At the DFT-r2SCAN level, lacunar spinel GaMo4S8 (#216) shows an E_f of -0.93 eV per atom.
At the PET-OMAD-S (machine-learned potential) level, Ga3Al2P4Sb (R3m) shows an E_f of -0.37 eV per atom.
At the DFT-r2SCAN level, hexagonal SrPd3In2 (#194) shows an E_f of -0.66 eV per atom.
At the r2SCAN+rVV10 level, tetragonal Ba2NiScGeO3 (#129) shows an E_f of -2.52 eV per atom.
At the DFT-PBEsol level, tetragonal Nb5Pd (#123) shows an E_f of -0.08 eV per atom.
At the PET-OMAD-S (machine-learned potential) level, RuPt2Al4 (R-3m) shows an E_f of -0.93 eV per atom.
At the RPA@PBEsol level, Mn4Co3Ni (I4/mmm) (remark: doubtful: it includes the strain energy of another functional's geometry) shows an E_f of -0.08 eV per atom.
At the r2SCAN+rVV10 level, orthorhombic RbMnPaS3 (#63) shows an E_f of -1.57 eV per atom.
According to DFT-r2SCAN, triclinic Ca13Rh2 (#2) has an E_f of -0.17 eV per atom.
At the DFT-r2SCAN level, rhombohedral K4Ac3BiO8 (#166) shows an E_f of -2.43 eV per atom.
According to DFT-r2SCAN, rhombohedral Pt5Cd2AlSi7 (#160) has an E_f of -0.52 eV per atom.
According to DFT (LDA), ErPt3 (Pm-3m) has an E_f of -1.10 eV per atom. As measured, it has a formation enthalpy of -374.4 kJ/mol (powder, direct synthesis calorimetry).
At the DFT-r2SCAN level, tetragonal Y11Si10 (#139) shows an E_f of -0.83 eV per atom.
According to vdW-DF-cx, BaMgGa4 (P6/mmm) (remark: doubtful: it includes the strain energy of another functional's geometry) has an E_f of -0.40 eV per atom.
At the DFT-r2SCAN level, Cu2BN (R3m) shows an E_f of -0.45 eV per atom.
At the r2SCAN+rVV10 level, orthorhombic In4SnTe7 (#31) shows an E_f of -0.36 eV per atom.